Simulation summary

* FeB-type MnB (space group Pnma): B3LYP magnetic moment 1.18 μB/atom [experiment: net moment 0.92 μB/atom (at 10 K, by vibrating-sample magnetometry, on a single crystal)]
* barium cobalt fluoride (BaCoF4) (space group Cc): r²SCAN+U magnetic moment 0.00 μB/atom
* thallium indium protactinium bromide (TlInPaBr6) (space group P-31c): r²SCAN+rVV10 magnetic moment 0.11 μB/atom
* intermetallic CrRhIr3 (space group Cm): r²SCAN magnetic moment 0.02 μB/atom
* intermetallic Co3Ni5 (space group Pmm2): WC magnetic moment 1.03 μB/atom
* intermetallic Fe2Ni3Ir5 (space group C2/m): r²SCAN magnetic moment 0.00 μB/atom
* silver iridium bromide (Ag6IrBr12) (space group R-3): r²SCAN+rVV10 magnetic moment 0.00 μB/atom
* Pd2AgSi3Sb2P6 (space group I-42m): PBEsol magnetic moment 0.00 μB/atom